Simulation summary

| formula | space group | case | method | remark | magnetic moment [μ_B/atom] | experiment |
|---|---|---|---|---|---|---|
| stannite Cu2ZnGeS4 | I-42m | - | r2SCANh | - | 0.00 | - |
| Ga2 Ti4 Zn5 | P2/m | - | r2SCAN | - | 0.09 | - |
| RbKAgSeCl | Cmc21 | - | r2SCAN+rVV10 | - | 0.00 | - |
| Co3 Ga5 | P-4n2 | - | r2SCAN | - | 0.00 | - |
| Ca2 K3 Np1 O6 | C2/m | - | r2SCAN | - | 0.17 | - |
| Mg1 Mn1 Se2 | P4/mmm | - | r2SCAN | - | 0.00 | - |
| NaBe2Ge3P7 | Pmmn | - | r2SCAN | - | 0.00 | - |
| As2 La1 Mn1 Ru1 | I-4m2 | - | r2SCAN | - | 0.00 | - |
| Mn2 S3 | R-3c | - | vdW-DF-C09 | - | 0.00 | - |
| Cs2Mn3CrF12 | R-3m | - | r2SCAN+U | - | 0.94 | - |
| Co4 Lu1 Yb1 | I-4m2 | - | HISS | - | 0.85 | - |
| TaMnIr2 | P4/mmm | spins 120° spiral | PBEsol | doubtful | 0.00 | - |
| L10 CoPt | P4/mmm | +1% uniaxial strain along [001] | optB88-vdW | - | 1.09 | unstrained CoPt (P4/mmm): net moment = 1.2 μB/atom |
| Mn1 O2 | I4/m | - | r2SCAN+U | - | 0.00 | - |
| Al2 Li1 Ni1 | Fm-3m | - | r2SCAN | - | 0.00 | - |
| Al3 Co2 Mn1 | P4/mmm | - | r2SCAN | - | 0.00 | - |
| La2AgN | Cmcm | - | r2SCANh | - | 0.00 | - |
| Ce1 P4 Pu2 Th1 | P2/m | - | r2SCAN | - | 0.00 | - |
| Cr1 S4 Se2 V2 | Pc | - | r2SCAN+rVV10 | - | 0.00 | - |
| Hf1 Mo1 Se8 Sn2 | C2/m | (010)-plane biaxial strain: -2.25%, cell clamped out of plane | HSE06 | - | 0.16 | - |
| Co1 Rh2 Zn1 | Cmmm | using the IrRh2Zn cell parameters | r2SCAN | - | 0.87 | - |
| Bi2(TeO3)3 | P21/c | - | HSE06 | - | 0.00 | - |
| Li3 Ni2 O6 Os1 | C2/m | - | r2SCAN+U | - | 0.00 | - |
| Ag1 Au1 Mg1 Ti1 | F-43m | - | r2SCAN | - | 0.00 | - |